the bismuth selenide BiSe₂ (C2/m, No. 12) was studied in r2SCAN+rVV10, where its phonon entropy Sph(50 K) equals 27.6 J/(mol K), its phonon entropy Sph(100 K) equals 61.8 J/(mol K), its phonon entropy Sph(200 K) equals 107.7 J/(mol K), its phonon entropy Sph(298 K) equals 136.2 J/(mol K), its phonon entropy Sph(600 K) equals 187.8 J/(mol K) and its phonon entropy Sph(1000 K) equals 225.6 J/(mol K).
the indium aluminum germanide InAl₂Ge₂ (P-3m1, No. 164) was studied in r²SCAN, where its energy above the ground-state hull equals 52 meV/atom, its E_coh per atom equals 3.42 eV/atom, its total DOS at the Fermi energy equals 0.34 per eV per atom, its γ_bare equals 4.05 mJ/(mol K²) and its crystal density equals 4.88 g/cm3.
Within r²SCAN, intermetallic Sc₄RuPt₂ (R-3m, No. 166) is found to have an energy above the ground-state hull of 9 meV/atom, an E_coh per atom of 5.86 eV/atom, a total DOS at the Fermi energy of 0.50 per eV per atom, a γ_bare of 8.19 mJ/(mol K²), a crystal density of 8.34 g/cm3 and a ΔEf with SOC of -1.029 eV/atom.
CuTlSe2 (I-42d) was studied in GGA-PBEsol, where its average linear thermal expansion coefficient at 300 K equals 7.279 ×10⁻⁶ K⁻¹, its overall Grueneisen parameter (T = 300 K) equals 0.773, its constant-pressure heat capacity at 300 K equals 96.72 J/(mol K) and its S_298.15 equals 171.48 J/(mol K). In the lab, CuTlSe2 (I-42d) shows a standard entropy of 176.1 J/(mol K) (298 K, EMF with Cu4RbCl3I2 solid electrolyte).
A (100)-oriented surface of yttrium titanium germanide YTiGe (I4/mmm, No. 139) (thickness t = 6.0 Å) was studied in PBEsol+DMFT, where its coefficient of the T-linear term in the electronic heat capacity equals 18.729 mJ/(mol K²).
Within PBEsol+DMFT, ordered PdSe₀.₂₅S₁.₇₅ (P3m1, No. 156) is found to have a coefficient of the T-linear term in the electronic heat capacity of 2.613 mJ/(mol K²).
Y2Ni4Zn5 (Fmmm) was studied in r²SCAN, where its energy above the ground-state hull equals 66 meV/atom, its E_coh per atom equals 3.45 eV/atom, its total DOS at the Fermi energy equals 0.51 per eV per atom, its γ_bare equals 13.3 mJ/(mol K²) and its crystal density equals 7.12 g/cm3.
Within PBEsol+DMFT, intermetallic PtPd₂Cd (P4/mmm, No. 123) is found to have a coefficient of the T-linear term in the electronic heat capacity of 6.440 mJ/(mol K²).
intermetallic CoRh₂Pt₆ (C2/m, No. 12) was studied in r²SCAN, where its energy above the ground-state hull equals 26 meV/atom, its E_coh per atom equals 5.57 eV/atom, its total DOS at the Fermi energy equals 0.99 per eV per atom, its γ_bare equals 20.97 mJ/(mol K²), its crystal density equals 18.06 g/cm3 and its ΔEf with SOC equals -0.047 eV/atom.
Within r²SCAN, the CuAl₂-based alloy with site fractions of 4/8 Zn on the Cu sublattice and 2/16 Sb on the Al sublattice (remark: it fails the test of stability) is found to have a relative formation volume ΔVf/V_elements of -0.573 %, a ΔfH of 0.0263 eV/atom and an energy relative to competing phases of 0.16 eV/atom.
intermetallic CoAg (R-3m, No. 166) (pressurized to 4 GPa) was studied in PBEsol+DMFT, where its coefficient of the T-linear term in the electronic heat capacity equals 79.90 mJ/(mol K²).
Within PBEsol+DMFT, the barium cobalt rhodium germanide BaCoRhGe₂ (I-4m2, No. 119) is found to have a coefficient of the T-linear term in the electronic heat capacity of 4.205 mJ/(mol K²).
the ruthenium oxide RuO₂ (Pbcn, No. 60) was studied in r²SCAN, where its energy above the ground-state hull equals 49 meV/atom, its E_coh per atom equals 5.14 eV/atom, its total DOS at the Fermi energy equals 0.21 per eV per atom, its γ_bare equals 1.47 mJ/(mol K²) and its crystal density equals 7.12 g/cm3. In experiments on RuO2 (P42/mnm), the cohesive energy is 5.02 eV per atom (heats of formation) and the Sommerfeld coefficient is 5.13 mJ/(mol K²) (from 1.1 to 10 K, from the heat capacity, on a single crystal). In experiments on RuO2 (tetragonal, P42/mnm), the density is 6970 kg/m³ (298 K).
CaY2Au (Cmcm) was studied in r²SCAN, where its energy above the ground-state hull equals 87 meV/atom, its E_coh per atom equals 3.88 eV/atom, its total DOS at the Fermi energy equals 0.79 per eV per atom, its γ_bare equals 7.40 mJ/(mol K²), its crystal density equals 5.73 g/cm3 and its ΔEf with SOC equals -0.468 eV/atom.
Within r²SCAN, Ba3Rh7Si2 (R-3m) is found to have an energy above the ground-state hull of 0.0 meV/atom, an E_coh per atom of 5.03 eV/atom, a total DOS at the Fermi energy of 0.53 per eV per atom, a γ_bare of 15.1 mJ/(mol K²) and a crystal density of 8.64 g/cm3.
the nickel aluminum silicide Ni₃AlSi (C2/m, No. 12) was studied in r²SCAN, where its energy above the ground-state hull equals 45 meV/atom, its E_coh per atom equals 4.99 eV/atom, its total DOS at the Fermi energy equals 0.43 per eV per atom, its γ_bare equals 5.10 mJ/(mol K²) and its crystal density equals 6.94 g/cm3.